At the HSE06 level, ordered Cs$_{1.5}$Na$_{1.5}$P (space group P3m1, #156) (remark: doubtful: two programs disagree under PBEsol) shows a lattice parameter c of 13.95 Å.

At the r²SCAN level, the Gd$_2$Tl(0001) surface (space group P6$_3$/mmc, #194) (outermost layer a half layer of Gd, subsurface GdTl) shows a local moment on the gadolinium atoms nearest the surface of 7.64 Bohr magnetons.

According to r²SCAN, AgSb$_2$O$_6$ (space group C2/c, #15) has an elastic shear modulus of 43 GPa and an E-modulus of 112 GPa.

According to r²SCAN+rVV10, Rb$_3$Y$_2$PaTe$_6$ (space group C2/m, #12) has an yttrium 4d density of states at the Fermi energy per eV per yttrium atom of 0.96, a protactinium 6d density of states at the Fermi energy per eV per protactinium atom of 0.77, a protactinium 5f density of states at the Fermi energy per eV per protactinium atom of 3.05, a tellurium 5s density of states at the Fermi energy per eV per tellurium atom of 0.004 and a tellurium 5p density of states at the Fermi energy per eV per tellurium atom of 0.064.

According to r²SCAN+SOC, PtAg$_3$ (space group Pm$\bar{3}$m, #221) has an electronic density of states near the Fermi level (within about 0.2 eV) of 0.280 states/eV per atom, a ⟨v$_F$⟩ of 8.548 10⁵ m/s and an energy relative to the I4/mmm phase of -6.12 meV/atom.

According to r²SCAN, EuNi$_2$Sb$_2$ (space group I4/mmm, #139) has a maximum sphere-projected spin moment of 6.84 Bohr magnetons.

At the r²SCAN's bands fitted to HSE06's (with spin-orbit coupling) level, Li3Ti5Co3Ni2Ge5 (space group I-4m2) (temperature: 600, bands: hse06, doping: 21) shows a HSE06+SOC band gap of the bands used (negative for band overlap) of 1.25 eV.

According to r²SCAN, a randomly substituted solid solution of In$_{0.75}$V$_{0.25}$N (space group P6$_3$mc, #186) has a mean magnitude of m$_s$(V) inside atomic spheres of 1.35 Bohr magnetons.

According to r²SCAN, Gd2Sn2O7 (space group Fd-3m) has a bulk modulus B$_0$ of 184 GPa. In the lab, Gd2Sn2O7 (Fd-3m) shows a bulk modulus of 192.8 GPa (powder, ultrasonic resonance).

According to r²SCAN+rVV10, P-4m2 InGaSb2(100) [zincblende (110)] on P-3m1 La2O2Se(0001) has an interface separation energy of 0.44 J m-2, a minimum distance across the interface d$_{min}$ of 2.14 Å and an interfacial dipole of 1.13 eV.

According to r²SCAN, the (0001) surface of Sc6IrO12 (space group R-3) has a surface energy σ of 0.92 J m-2.

At the r²SCAN+rVV10 level, Ag(001) on MgTiO3(0001) (ilmenite structure) (remark: this method failed a lab check: a work of adhesion's change between two substrates) shows a work of interfacial separation per unit area of 0.75 J m-2, an effective work of adhesion min(W$_{sep}$, 2γ_metal) of 0.75 J m-2 and a Young contact angle θ$_Y$ of 115 °.

According to r²SCAN, V$_5$Mn$_4$Ir (space group P4/mmm, #123) has an unscreened Drude plasma frequency ħω_p of 4.07 eV, an unscreened plasma energy (minimum over polarisation directions) of 3.82 eV, a lowest plasmon energy ħω_pl of 14.77 eV, an α$_s$ (opaque sample) of 43 %, a visible light transmittance of a 10 nm film of 23 % and a hyperbolic bandwidth of 0.00 eV.

According to HSE06, the Ru$_2$Co$_2$NiAl$_5$(11$\bar{2}$0) surface (space group R$\bar{3}$m, #166) (8.2 Å thick film) has a calculated band-gap energy of 0.00 eV.

According to r²SCAN, TiTaAuC (space group R3m) has a real permittivity ε′ at 633 nm of -2.2 and an imaginary part of the relative permittivity at 633 nm of 21.

At the r²SCAN level, BaFe$_3$Ge$_2$ (space group P6$_3$/mmc, #194) shows a magnetic moment per atom of 0.00 Bohr magnetons per atom.

According to r²SCAN+rVV10 with HSE06 band edges, interstitial H in AgAlSiSe4 (space group I-4) (in the growth that favours it most) has a defect formation energy ΔH$_D$,q (q = +1, E$_F$ = E$_V$) of 0.47 eV, a defect formation energy ΔH$_D$,q (q = 0, E$_F$ = E$_V$) of 2.59 eV, a defect formation energy ΔH$_D$,q (q = -1, E$_F$ = E$_V$) of 3.42 eV, a defect formation energy ΔH$_D$,q (q = -2, E$_F$ = E$_V$) of 6.85 eV and a defect formation energy ΔH$_D$,q (q = -3, E$_F$ = E$_V$) of 10.28 eV.

At the r²SCAN level, Sc5Rh2 (space group Ibam) shows a plasma frequency ω$_p$ of 2.01 eV, a root-mean-square Fermi velocity of 1.72 ×10⁵ m/s, a ρ$_{0λ}$ product of 22.7 ×10⁻¹⁶ Ω m², a minimum plasma energy ħω_p of 1.72 eV, a maximum Drude plasma frequency of 2.40 eV and a resistivity × MFP along the best axis of 15.8 ×10⁻¹⁶ Ω m².

According to r²SCAN shifted to the HSE06 gap, FrGaHP3O10 (space group C2) has a n at 589 nm along the indicatrix axis 55° from the crystallographic c axis of 1.57, a refractive index for 589 nm light polarised parallel to the b-axis of 1.58 and a 589 nm refractive index along an indicatrix axis inclined at 34° to a of 1.60.

According to r²SCAN, Ce4OS6 (space group P63mc) has a volume of 22.1 Å³ per atom.

According to r²SCAN, Sr$_2$RhH$_7$ (space group C2/c, #15) has an enthalpy of formation of -0.62 eV per atom.

At the HSE06 + SOC level, delafossite copper tantalum nitride (space group R$\bar{3}$m, #166) shows an intrinsic S$_{aa}$(900 K) of -117 μV K⁻¹ and a Seebeck coefficient along c at zero doping and T = 900 K of -128 μV K⁻¹.

At the r²SCAN level, CaZrN2 (space group R-3m) shows a magnetic moment per atom of 0.00 Bohr magnetons per atom.

According to r²SCAN, SrCaAl2Si2N6 (space group P1) (at 600 K) has a lattice component of thermal conductivity (κ$_l$) of 6.2 W/m-K, an isotopically pure lattice thermal conductivity of 6.2 W/m-K, a polycrystalline lattice thermal conductivity (100 nm grain size) of 4.1 W/m-K, a lattice thermal diffusivity α$_L$ of 2.0 mm²/s, a volumetric heat capacity at constant volume of 3.03 MJ/(m³ K) and a heat-capacity-weighted mean anharmonic linewidth relative to frequency (%) of 2.3.